Calculated properties

1. Fe2Co5 (C2/m), (112) surface: r²SCAN work function φ 4.88 eV
2. Sr3YMg4 (P4/mmm), (001) surface, ending in Mg over Sr, Mg and Y: r²SCAN work function φ 3.34 eV
3. (100) Bi₂ZnTi₄ surface (I4/mcm): r²SCAN+rVV10 work function φ 3.92 eV
4. (11-1) Ti₅S₈ surface (C2/m), outermost layer 2 S, subsurface 2 Ti: r²SCAN work function φ 4.76 eV
5. ErAgSn2 (P4/mmm), (211) surface: r²SCAN+rVV10 work function φ 3.95 eV
6. (001) rock salt indium monoselenide surface, 8.7-Å-thick slab: r²SCAN work function φ 4.33 eV; vs measured: InSe (R3m): work function = 4.5 eV ((001) face, XPS secondary-electron cutoff)
7. LiSmGe (P-62m), (11-21) surface, ending in half a plane of Li over 2 Ge: r²SCAN work function φ 3.30 eV
8. (101) Ru₂CuO₆ surface (P4₂/mnm), outermost layer O, subsurface RuO: r²SCAN work function φ 6.40 eV
9. (210) BeReWTa surface (F-43m): r²SCAN work function φ 4.04 eV
10. (010) Zn₂Ca₃Si₄ surface (C2/m), 4.1-Å-thick slab: DFT-LDA (remark: doubtful) work function φ 3.88 eV
11. Y2InSn3 (Cmmm), (151) surface: r²SCAN work function φ 3.67 eV
12. (001) In₆ZrSc₅ surface (Immm), outermost layer Sc₂In₂, subsurface ScZrIn₂: r²SCAN work function φ 3.82 eV